Calculated properties

At the Boltzmann equation in r2SCAN+rVV10 level, monoclinic GaTe shows a share of the lattice thermal conductivity that is tunnelling between modes at 300 K by the Boltzmann equation in r2SCAN of 0.89 %, a ratio of the best direction's lattice thermal conductivity to the worst's at 300 K by the Boltzmann equation in r2SCAN of 8.83, a lattice thermal conductivity in its worst direction at 300 K by the Boltzmann equation in r2SCAN of 1.16 W/(m K), a mean width of the phonons, as a share of their frequency, at 300 K by the Boltzmann equation in r2SCAN of 0.82 % and a mean lattice thermal conductivity at 300 K by the Boltzmann equation in r2SCAN of 5.38 W/(m K). In experiments on GaTe (C2/m), the thermal conductivity is 8 W/(m K) (single crystal, 300 K, laser flash).
According to Boltzmann equation in r2SCAN, Lu2MoO6 [C2/c] has a share of the lattice thermal conductivity that is tunnelling between modes at 300 K by the Boltzmann equation in r2SCAN of 21.24 %, a ratio of the best direction's lattice thermal conductivity to the worst's at 300 K by the Boltzmann equation in r2SCAN of 1.48, a lattice thermal conductivity in its worst direction at 300 K by the Boltzmann equation in r2SCAN of 2.22 W/(m K), a mean width of the phonons, as a share of their frequency, at 300 K by the Boltzmann equation in r2SCAN of 2.58 % and a mean lattice thermal conductivity in r2SCAN at 300 K of 2.64 W/(m K).
At the Boltzmann equation in r2SCAN level, ordered In1.5Al0.5O3 [R-3] shows a share of the lattice thermal conductivity that is tunnelling between modes at 300 K by the Boltzmann equation in r2SCAN of 4.10 %, a ratio of the best direction's lattice thermal conductivity to the worst's at 300 K by the Boltzmann equation in r2SCAN of 1.21, a lattice thermal conductivity in its worst direction at 300 K by the Boltzmann equation in r2SCAN of 11.24 W/(m K), a mean width of the phonons, as a share of their frequency, at 300 K by the Boltzmann equation in r2SCAN of 1.67 % and a mean lattice thermal conductivity in r2SCAN at 300 K of 12.82 W/(m K).
According to Boltzmann equation in r2SCAN, BaSe3 [P-42_1m] has a share of the lattice thermal conductivity that is tunnelling between modes at 300 K by the Boltzmann equation in r2SCAN of 9.10 %, a ratio of the best direction's lattice thermal conductivity to the worst's at 300 K by the Boltzmann equation in r2SCAN of 1.10, a lattice thermal conductivity in its worst direction at 300 K by the Boltzmann equation in r2SCAN of 0.96 W/(m K), a mean width of the phonons, as a share of their frequency, at 300 K by the Boltzmann equation in r2SCAN of 3.55 %, a mean lattice thermal conductivity at 300 K by the Boltzmann equation in r2SCAN of 1.02 W/(m K) and a mean lattice thermal conductivity in r2SCAN at 300 K in grains of 20 nm of 0.593 W/(m K). Measurements on it find a thermal conductivity of 1.07 W/(m K) (polycrystal, 295 K, total thermal conductivity of a semiconductor).